formula  symmetry  case  method  theoretical band gap [eV]  measured
WRu2B  C2/m  -  r²SCAN  0.00  -
Tl3PS4  R3m  -  HSE  1.96  Tl3PS4 (Pnma): band gap 2.2 eV (from P K emission and absorption edges, error 0.3 eV, X-ray emission and absorption)
rock-salt EuTe  -  -  r2SCAN+D3  0.00  optical gap 2.0 eV (NaCl structure, 300 K, absorption edge, optical absorption)
orthorhombic ZrTaN3  Cmcm  -  r²SCAN  0.00  -
rhombohedral MgTiS3  R-3  -  TPSS  0.88  -
trigonal InAlTeO6  P312  -  r²SCAN  2.73  -
orthorhombic BeCN2  Pmmn  -  r2SCAN+rVV10  2.39  -
tetragonal MgCd2Pb  P4/mmm  -  r²SCAN  0.00  -
CaSnSe2  R-3m  -  HSE  1.44  -
tetragonal GaAlAs2  P-4m2  using the GaAlP2 cell parameters  GGA-PBEsol  1.11  -
orthorhombic Cu(AsF6)F  Imma  -  HSE  4.98  -
rock-salt GaN  Fm-3m  -  r²SCAN  1.11  GaN (wurtzite, P63mc): band gap 3.5 eV
orthorhombic GeZrO3  Amm2  -  HSE06@PBE  3.48  -
CdTe  -  -  HSE06@PBE  1.43  band gap 1.51 eV (single crystal, 300 K, optical absorption)
GeBiSbS4  -  sheet, +2% biaxial strain in its plane  DFT-LDA  0.49  -
monoclinic CsI4  P21/c  -  HSE  2.47  -
rock-salt PbSe  Fm-3m  +4.5% uniaxial strain along [001], other dimensions held  HSE06@PBE  0.65  unstrained PbSe (Fm-3m): band gap 0.28 eV (direct)
A-type Y2O3  P-3m1  +0.5% (0001) biaxial strain  GGA-PBEsol  4.04  unstrained Y2O3 (cubic, Ia-3): band gap 5.6 eV
α′-Ag3In  -  -  r²SCAN  0.00  -
tetragonal SrGa2  I41/amd  -  r²SCAN  0.00  -
SnSi3  P-4m2  +1.5% biaxial strain in the (001) plane, other dimensions held  HSE  0.92  -
Ti2WCo9  R3m  -  r²SCAN  0.00  -
trigonal Nb5B8S2  P-3m1  -  r2SCAN+rVV10  0.00  -
cubic Rb4Ca3CdCl12  Im-3m  -  HSE06@PBE  6.18  -